Calculated properties

Crystal & Symmetry & Theory & V/N [A^3/atom] & experiment \\
\hline
cubic WCdSr₂O₆ & - & r²SCAN & 13.9 & - \\
cubic FeSc$_3$N & Pm-3m & DFT-LDA & 15.4 & - \\
monoclinic CuMgGe$_2$O$_6$ & C2/c & r2SCAN+U & 11.0 & - \\
hexagonal V$_2$WAu$_2$C$_2$ & P6$_3$/mmc & r²SCAN & 12.7 & - \\
TlTa(AsO4)2 & P-3m1 & r²SCAN & 17.1 & - \\
monoclinic Ca$_2$CuWO$_6$ & P2$_1$/c & r²SCAN & 11.6 & - \\
rhombohedral Au$_2$Ni$_3$Sn$_2$ & R-3m & HISS+SOC & 15.3 & - \\
CdHg3S4 & R3m & LAK & 27.4 & - \\
monoclinic (H$_3$O)Br·H$_2$O & P2$_1$/c & r2SCAN+rVV10 & 10.6 & - \\
Sb2O2S & Pnnm & OFR2 & 16.6 & - \\
orthorhombic BaIrZn$_2$ & Cmcm & r²SCAN & 23.0 & - \\
rhombohedral BiScS$_3$ & R-3 & HSE06+D3 & 23.1 & - \\
ferroselite (FeSe$_2$) & - & BEEF-vdW & 17.0 & volume = 16.52 Å³/atom (198 K, diffraction) \\
FeNi11Ga2Al2 & P4/mmm & r²SCAN & 11.1 & - \\
cubic SnGe & F-43m & GGA-PBEsol & 28.5 & - \\
hexagonal BiAuO$_2$ & P6$_3$/mmc & r²SCAN & 18.4 & - \\